## FeLiRb2F6 [Fm-3m]
r²SCAN+U results
calculated density: 4.19 g/cm³
energy relative to competing phases: -8 meV per atom

## L10 PtPd
PBE results
mean atomic volume: 15 Å³ per atom

## BeMo2O7 [C2]
r²SCAN results
calculated density: 3.57 g/cm³
energy relative to competing phases: 48 meV per atom
E_coh: 5.70 eV/atom

## strontium impurity in a 600-nanometer Ga19In17N36 film doped to a level of 1 × 10¹⁷ per cubic centimeter
SRH generation in a device model with HSE06 levels and capture coefficients results
log10 of the dark current density: -14.3 A/cm²

## Ti4AlSi7 [I-4m2]
r²SCAN results
calculated density: 4.00 g/cm³
energy relative to competing phases: -9 meV per atom
E_coh: 5.14 eV/atom
density of states at the Fermi level: 0.27 per eV per atom

## Cu2BaSb4 [I4/mmm]
r²SCAN results
mean atomic volume: 30 Å³ per atom

## AlBN2 [R3m], -1.5% biaxial strain in the (0001) plane
LDA results
conduction-band effective mass: 0.40 m0

## RhMgSeCl3 [P2_1/m]
r²SCAN+rVV10 results
conduction-band effective mass: 1.37 m0

## Al2VBO6 [Pnma]
r²SCAN+U results
calculated density: 4.03 g/cm³
energy relative to competing phases: 9 meV per atom

## CuFeO5As [C2/c], species: O2
r²SCAN+rVV10 results
ΔE for O2 release: 2.90 eV per molecule
mass of O2 liberated in step 1 per unit mass of starting material: 2.3 %

## HfN-gated stack (high-k: 1.8 nm HfO2, IL: 0.5 nm SiO2) with the O plane co-doped with 1 C and 2 N
PBE results
gate threshold voltage: -0.0237 V
log10 gate leakage: -1.35 A/cm²
channel carrier density n_s: 13.9 10¹²/cm²
effective workfunction: 4.17 eV
work of separation (WoS): 7.98 J/m2

## Th3CO [P3m1]
r²SCAN, for the best-conducting or the mean polarisation results
lowest plasmon resonance energy (max-conductivity or avg. polarization): 13.89 eV

## copper aluminum disulfide [Pmc2_1]
r²SCAN results
mean atomic volume: 18 Å³ per atom
expt.: CuAlS2 (I-42d): volume = 18.57 Å³/atom (diffraction)

## trigonal Te [P3121], -1% biaxial strain in the (10-10) plane
HSE06 results
calculated E_g (direct): 0.386 eV
expt.: unstrained Te (P3121): band gap = 0.34 eV (300 K)

## InV2N [P6_3/mmc]
r²SCAN results
calculated density: 7.03 g/cm³
energy relative to competing phases: 88 meV per atom
E_coh: 4.86 eV/atom
density of states at the Fermi level: 0.25 per eV per atom

## Hg2LaSrAs3 [P2_1/m]
r²SCAN+rVV10 results
calculated density: 7.55 g/cm³
E_coh: 3.28 eV/atom
density of states at the Fermi level: 0.02 per eV per atom